Compound, Space group, Case, Method, Remark, Result, lab value
B2 HoHg(111)/hexagonal Ti2AlC(0001) stack, -, -, r2SCAN+rVV10, -, ideal work of separation (W_sep) 2.95 J/m2; minimum interfacial distance 2.85 Å; contact potential difference V_CPD -1.02 eV, -
NbMoS4, -, two-dimensional structure, r2SCAN+rVV10, -, computed energy gap 0.0 eV, -
Pt3Zn4, R-3m, -, r²SCAN, -, bulk modulus K 155 GPa, -
Li3GaGeO5, Pna2_1, -, r²SCAN, -, mean Li Bader volume 3.0 Å^3; mean Ga Bader volume 8.7 Å^3; mean Ge Bader volume 7.9 Å^3; mean O Bader volume 16.1 Å^3, -
KPt2Ge2, C2/c, -, r²SCAN, -, volume 23 A^3/atom, -
a-Ti53Cu15Si32 (at.%), -, -, r²SCAN, a learned potential made the glass, harmonic lattice specific heat C_V at 100 K 0.266 J g⁻¹ K⁻¹; harmonic lattice specific heat C_V at 150 K 0.379 J g⁻¹ K⁻¹; harmonic lattice specific heat C_V at 200 K 0.444 J g⁻¹ K⁻¹; harmonic lattice specific heat C_V at 250 K 0.482 J g⁻¹ K⁻¹; harmonic lattice specific heat C_V at 300 K 0.505 J g⁻¹ K⁻¹; harmonic lattice specific heat C_V at 400 K 0.531 J g⁻¹ K⁻¹, -
Ba2AgAs, R-3m, -, r2SCAN+rVV10 shifted to the HSE06 gap, -, computed offset of the absorption onset above the band gap 0.13 eV; absorption threshold for vertical transitions at α = 10 μm⁻¹ 1.76 eV; direct optical absorption coefficient α at λ = 589 nm 29 per μm; photovoltaic efficiency limit of a 0.5 μm film from direct optical transitions 28.6 %, -
PbGe2SSe2, P-3m1, -, GGA-PBEsol, -, min. optical phonon freq. at Γ (imag. as negative) -67.00 cm^-1, -
NaCaSiO3(OH), P2_1, "O vacancy, 2a (0.29, 0.69, 0.29)", DD-RSH-CAM, further charges may be stable, (0/+2) CTL above the VBM 4.09 eV; (0/+2) CTL below the CBM 4.68 eV, -
Sr6GaAl, I4/mmm, -, r²SCAN, -, E_coh 2.28 eV/atom; mass density 3.03 g/cm³, -
InAl3P4, P-43m, -, r²SCAN, -, conduction-band Fröhlich electron–phonon coupling constant 0.333; conduction-band polaron binding energy 18 meV; polaron effective mass m*_p (electron) 0.52 m_0; hole–LO-phonon Fröhlich coupling α_h 0.429; E_b (hole polaron) 23 meV, -
Mg4BiSbAs2O12, Amm2, -, r²SCAN, -, volume 13 A^3/atom, -
MnPdP, Pmmn, parallel (FM) spin order, GGA-PBEsol, -, volume 13 A^3/atom, -
"tetragonal ZnGeAs2(100)/tetragonal MgSiAs2(100) heterostructure, lattice match 3", -, -, HSE, not checked against measurements, ΔE_v (film relative to the substrate) 0.63 eV; ΔE_c (film relative to the substrate) -0.07 eV, -
Sb3AsP12, R3m, -, rev-vdW-DF2, -, DOS within ~0.4 eV of E_F 0.217 states/eV per atom; mixing energy relative to AsP3 and SbP3 in the R3m structure 3.466 meV per atom, -
Sc2NSe, R-3m, -, r²SCAN, -, enthalpy of formation -1.9 eV/atom, -
"melt-quenched amorphous SnO2–In2O3–ZnO (57 mol% SnO2, 26.6 mol% In2O3, 16.5 mol% ZnO)", -, -, r2SCAN+rVV10, a learned potential made the glass, glass-limit thermal conductivity at 300 K from Cahill's formula 0.92 W/mK; high-temperature limit of the Cahill-Pohl minimum thermal conductivity 1.0 W/mK; longitudinal sound velocity 5.16 km/s; transverse sound velocity v_t 2.50 km/s, -
La3ScSb5, P6_3/mcm, -, EV93, "doubtful: the k-mesh, or the interpolation on it, may be too coarse", DOS within ~0.4 eV of E_F 0.376 states/eV per atom, -
Cu2As/Ga2AsSb(001), -, -, r2SCAN with HSE06 band edges, this method failed its lab check, n-type Schottky barrier height 0.17 eV; p-type Schottky barrier height 0.25 eV, -
Bi2Sn2Te2Se3, P-3m1, -, HSE06+D3, -, computed energy gap 0.1 eV, -
K3U3VSe8, R-3m, -, r2SCAN+rVV10, -, U 6d PDOS at E_F (states/eV/U atom) 0.17; U 5f PDOS at E_F (states/eV/U atom) 0.81; V 3d PDOS at E_F (states/eV/V atom) 0.20; Se 4p PDOS at E_F (states/eV/Se atom) 0.051, -
barium zirconium trisulfide, P6_3/mmc, -, r2SCAN+rVV10 shifted to the HSE06 gap, -, computed offset of the absorption onset above the band gap 0.06 eV; absorption threshold for vertical transitions at α = 10 μm⁻¹ 1.71 eV; photovoltaic efficiency limit of a 0.5 μm film from direct optical transitions 18.9 %, -
TaCu4Au5, P4/mmm, -, r²SCAN, -, worst-axis resistivity scaling figure of merit ρ_0 × λ 17.0 ×10⁻¹⁶ Ω m², -
GeIBr, Pmn2_1, -, rVV10, -, volume 34 A^3/atom, -
HgGaSbSe, R3m, -, GGA-PBEsol, -, Voigt–Reuss–Hill shear modulus 22.93 GPa; Hill-averaged Young's modulus 59.75 GPa; elastic constant C11 82.73 GPa; elastic constant C12 32.73 GPa; elastic constant C13 31.33 GPa; elastic constant C33 100.4 GPa, -
GaAlAsSb, P3m1, -, AM05, doubtful: the gap is so narrow that the bands may be inverted, m_e* 0.11 m_0, -
FeCo2Ni, Cmme, -, r²SCAN, -, volume 11 A^3/atom, -
Ca2PbCdCl8, P2/m, -, r2SCAN+rVV10, -, main component V_zz of the EFG tensor at Cd 2.29 ×10²¹ V/m²; EFG asymmetry parameter η at the Cd site 0.38, -
double perovskite barium indium tantalate, -, -, r²SCAN, -, computed direct gap E_g^dir 4.85 eV, -
LiNbO3-type MgTiO3, R3c, -, r²SCAN, -, modulus of rigidity 89.7 GPa; elastic modulus (E) 230 GPa; Poisson's ratio (μ) 0.28; mass density 3.92 g/cm³; bulk modulus (K) 174 GPa; A^U 0.39, "MgTiO3 (R-3): bulk modulus 161 GPa (single crystal, high-pressure single-crystal X-ray diffraction); MgTiO3 (geikielite, R-3): density 3.895 g/cm³ (299 K, X-ray cell volume)"
AgAl2O2(AsO4), C2/c, -, r²SCAN, -, slope of E_g versus pressure 1.7 meV/GPa; computed bandgap volume deformation potential α_V -0.16 eV; computed direct-gap volume deformation potential a_V 0.59 eV; bulk modulus (K) 99.2 GPa, -
CuAuF6, P2_1/c, -, r2SCAN+U, -, energy above the convex hull 34 meV per atom; mass density 5.84 g/cm³; DFT+SOC formation energy -1.382 eV/atom, -